{"formula": "YAG (Y3Al5O12)", "sg": "Ia-3d", "xc": "r²SCAN+D3", "static dielectric constant ε0": 10.9, "experimental value": "static permittivity 10.6 (300 K, whispering-gallery modes)"}